First-principles data

At the DFT (PBEsol) level, Cs4HClBr2 in P2/m shows a V/N of 41.8 Å3/atom. At the MACE-MPA-0 (machine-learned potential) level, SiZr8 in I4/mmm, tetragonal (remark: doubtful: it relaxed to a cell whose proportions differ from the given one's by over 8%) shows a V/N of 21.7 Å3/atom. According to DFT (r2SCAN), Cu4MgY in F-43m, cubic has a V/N of 15.3 Å3/atom. According to DFT (PBEsol), Zr2Ta3NbN2 in P4mm (+0.8% biaxial strain in the (001) plane) has a V/N of 15.2 Å3/atom. According to r2SCAN+rVV10, Ac4AsTe3 in Cmmm has a V/N of 36.1 Å3/atom. At the r2SCAN+rVV10 level, Br4K2Se in I4/mmm, tetragonal shows a V/N of 33.3 Å3/atom. According to rev-vdW-DF2, Al2Ga6TeS5Se2 in Cm has a V/N of 23.8 Å3/atom. In experiments on unstrained Pd3Sn (Pm-3m), the volume is 15.71 Å³/atom (diffraction). According to vdW-DF2, L12 Pd3Sn in Pm-3m (+2.4% biaxial strain in the (001) plane) has a V/N of 18.7 Å3/atom. At the hybrid DFT (HSE06) level, N3TaZr2 in C2/m, monoclinic shows a V/N of 11.4 Å3/atom. At the PET-OMat-S (machine-learned potential) level, Y2ScInN4 in Fmmm shows a V/N of 13.5 Å3/atom. According to DFT (r2SCAN), Rb3BiV2O8 in P-3m1 has a V/N of 17.9 Å3/atom. At the DFT (PBEsol) level, RuTa3 in P4/mmm, tetragonal (biaxial ε∥ = +1.5%, (001) plane) shows a V/N of 16.8 Å3/atom. According to DFT (r2SCAN), Al2Ca6Ga in Immm, orthorhombic has a V/N of 31.3 Å3/atom. According to DFT (r2SCAN), LiPt2Yb2 in Immm, orthorhombic has a V/N of 20.1 Å3/atom. At the mBEEF level, HfN3VZr in P3m1, trigonal (remark: not the ground state; doubtful) shows a V/N of 10.7 Å3/atom. According to r2SCAN+U+rVV10, Cl2Ni2O8SrTe3 in P21/c, monoclinic has a V/N of 16.7 Å3/atom.